Calculated properties

[TASK] Ru2As3P (Pm): average electron effective mass = 0.64 m_0
[r²SCAN+rVV10 with HSE06 band edges] Sc₂GeSe₄ (Fd-3m, no. 227), Ge_{Se}, in the growth that favours it most: defect formation energy at the valence band maximum (q = +2) = 2.76 eV, defect formation energy at the valence band maximum (q = +1) = 2.57 eV, defect formation energy at the valence band maximum (q = 0) = 2.65 eV, defect formation energy at the valence band maximum (q = -1) = 3.16 eV, defect formation energy at the valence band maximum (q = -2) = 3.81 eV
[r²SCAN+rVV10] C18H17Cl2NO5 (P1): Pugh's ductility index (B/G) = 2.16, speed of sound (longitudinal) = 3.50 km s⁻¹, sound velocity vT (shear mode) = 1.87 km s⁻¹, mean acoustic wave velocity = 2.09 km s⁻¹, θD = 289 K, κ_min = 0.87 W m⁻¹ K⁻¹
[HSE] Na4Ga2S5 (P21/c): calculated minimum vertical gap between the valence and conduction bands = 3.68 eV, calculated SOC-corrected band gap = 3.67 eV
[r²SCAN] orthorhombic Ag₃Sn: electric field gradient (EFG) Vzz at tin nuclei = 0.99 ×10²¹ V/m², tin electric field gradient (EFG) asymmetry parameter = 0.28
[HSE] Tl₂CoF₆ (thallium cobalt fluoride) (C2/m, no. 12): maximum magnitude of the atomic-sphere moment μ(Co) = 3.13 Bohr magnetons, maximum magnitude of the atomic-sphere moment μ(Tl) = 0.17 Bohr magnetons, maximum magnitude of the atomic-sphere moment μ(F) = 0.14 Bohr magnetons
[r²SCAN] antiperovskite lithium oxybromide (Pm-3m, no. 221): unit-cell edge length a = 3.953 Å, calculated density = 3.139 g/cm^3, mean NN distance = 2.140 Å [measured: a = 4.056 Å (diffraction)]
[LDA] U₂PN₂ (I4/mmm, no. 139) (remark: doubtful): E_f = -1.36 eV per atom
[r²SCAN] MgAgAs-type hafnium nickel tin (remark: signs depend on the cell's orientation): Pockels tensor component r41 = 1.06 pm/V
[r²SCAN] MgZn₂Sn₃O₆ (magnesium zinc tin oxide) (Fmm2, no. 42): static dielectric constant ε0 = 9.8
[r²SCAN+rVV10] Ca₄P₂Te (Fd-3m, no. 227), at 600 K: frequency below which phonons contribute 50% of κL in 100 nm grains = 64 cm⁻¹, frequency below which phonons contribute 90% of κL in 100 nm grains = 138 cm⁻¹
[GGA-PBEsol] NaZn₂AlSe₄ (sodium zinc aluminum selenide) (P1, no. 1): E_f = -0.76 eV per atom
[GW (G₀W₀@r²SCAN)] Tl₂TeCl₆ (Fm-3m, no. 225): calculated band gap Eg = 3.97 eV
[r²SCAN+rVV10] AgMn2GeTe4 (I-42m): product of resistivity and electron mean free path along the least favourable axis = 823 ×10⁻¹⁶ Ω m², transport spin polarization = 46 %
[r²SCAN] intermetallic Sc₂Pt₃Zn₂ (C2/m, no. 12): energy width ΔE of the hyperbolic window = 0.00 eV, interband ε2 averaged over 800–2500 nm = 31
[r²SCAN+rVV10] thorium diselenide (001) (Pnma) on top of Bi₂Te₂Se(0001) (R-3m): interfacial work of separation = 0.44 J m⁻², shortest interfacial contact distance = 3.42 Å